K<sub>3</sub>GaSb<sub>2</sub> in Ibam, #72 / HSE06 / calculated minimum direct energy gap 1.34 eV / calculated SOC-corrected band gap 1.14 eV / calculated smallest direct gap including spin–orbit coupling (SOC) 1.20 eV
MnV<sub>2</sub>S<sub>6</sub> in C2/m, #12 / HSE06 / calculated minimum direct energy gap 0.15 eV
Lu<sub>2</sub>Sn<sub>2</sub>O<sub>7</sub> in Fd-3m, #227 / r2SCAN / calculated minimum direct energy gap 3.47 eV
hexagonal DyInO<sub>3</sub> / HSE06 (remark: 4f levels left out) / calculated minimum direct energy gap 3.79 eV
PbZrO3 in P4mm / GW (G0W0 from r2SCAN) / calculated minimum direct energy gap 3.99 eV / quasiparticle renormalization factor Z at the VBM 0.77 / QP weight at the CBM 0.83 / calculated SOC-corrected band gap 3.20 eV / calculated smallest direct gap including spin–orbit coupling (SOC) 3.73 eV
Rb<sub>3</sub>Ag<sub>2</sub>MgF<sub>9</sub> in P-3m1, #164 / HSE06 / calculated minimum direct energy gap 0.40 eV
RaIn2O4 in P21/m / HSE06 / calculated minimum direct energy gap 3.50 eV / calculated SOC-corrected band gap 3.34 eV / calculated smallest direct gap including spin–orbit coupling (SOC) 3.50 eV
BaCaZnBi2 in Cmc21 / HSE06 / calculated minimum direct energy gap 0.49 eV / calculated SOC-corrected band gap 0.00 eV
Y<sub>2</sub>Si<sub>3</sub>O<sub>9</sub> in P6<sub>3</sub>/mcm, #193 / HSE06 / calculated minimum direct energy gap 6.55 eV
Bi2O3 in P-421c / HSEsol / calculated minimum direct energy gap 2.64 eV / calculated SOC-corrected band gap 2.46 eV / ρ 9.30 g/cc / ΔE vs. competing phases 7 meV per atom; vs expt.: band gap 2.58 eV (β, tetragonal), band gap 2.58 eV (β, indirect), density 9.14 g/cm³ (β, tetragonal)
K<sub>4</sub>Na<sub>2</sub>SbAs in P-6m2, #187 / HSE06 / calculated minimum direct energy gap 0.81 eV / calculated SOC-corrected band gap 0.64 eV / calculated smallest direct gap including spin–orbit coupling (SOC) 0.64 eV
InTiSn2Cl8 in P-1 / HSE06 / calculated minimum direct energy gap 2.66 eV / calculated SOC-corrected band gap 2.59 eV
Cu<sub>2</sub>CdGeSe<sub>2</sub>S<sub>2</sub> in Fmm2, #42 / r2SCAN / calculated minimum direct energy gap 0.48 eV
Cs<sub>2</sub>MgHfS<sub>4</sub> in Fddd, #70 / r2SCAN+rVV10 / calculated minimum direct energy gap 3.47 eV
Li3Tl3MgCl8 in R-3m / HSE06 / calculated minimum direct energy gap 3.45 eV / calculated SOC-corrected band gap 2.70 eV / calculated smallest direct gap including spin–orbit coupling (SOC) 3.28 eV
alpha-Zn3(PO4)2 in C2/c / GW (G0W0 from r2SCAN) / calculated minimum direct energy gap 6.94 eV / quasiparticle renormalization factor Z at the VBM 0.80 / QP weight at the CBM 0.86 / calculated SOC-corrected band gap 6.94 eV / calculated smallest direct gap including spin–orbit coupling (SOC) 6.94 eV
FeGe<sub>2</sub> in P4<sub>2</sub>/mnm, #136 / HSE06 / calculated minimum direct energy gap 0.87 eV
TaI<sub>2</sub>Cl<sub>2</sub> in Immm, #71 / HSE06 / calculated minimum direct energy gap 2.01 eV / calculated SOC-corrected band gap 1.93 eV
Ag<sub>2</sub>PbNpBr<sub>8</sub> in P-1, #2 / HSE06 / calculated minimum direct energy gap 1.81 eV
Na<sub>2</sub>MgCoF<sub>7</sub> in Imma, #74 / HSE06 / calculated minimum direct energy gap 4.33 eV
SnGe<sub>2</sub>TeSe<sub>2</sub> in Cmc2<sub>1</sub>, #36 / HSE06 / calculated minimum direct energy gap 0.86 eV / calculated SOC-corrected band gap 0.68 eV / calculated smallest direct gap including spin–orbit coupling (SOC) 0.71 eV
monticellite (CaMgSiO4) in Pnma / GW (G0W0 from r2SCAN) / calculated minimum direct energy gap 8.02 eV / quasiparticle renormalization factor Z at the VBM 0.80 / QP weight at the CBM 0.87
Cu<sub>2</sub>WO<sub>4</sub> in P-1, #2 / HSE06 / calculated minimum direct energy gap 2.35 eV / calculated SOC-corrected band gap 2.29 eV / calculated smallest direct gap including spin–orbit coupling (SOC) 2.29 eV; vs expt.: Cu2WO4 (P1): band gap 1.97 eV (powder, diffuse reflectance)
C<sub>6</sub>H<sub>10</sub>Cl<sub>2</sub>N<sub>2</sub> in P-1, #2 / HSE06 / calculated minimum direct energy gap 4.13 eV / calculated SOC-corrected band gap 4.08 eV